Simulation summary

Calculations on tetragonal YC2 [I4/mmm] (compare: mixture) with PBE yield a PBE band gap of 0.00 eV. In the lab, it shows a band gap of 0 eV (a metal, no gap).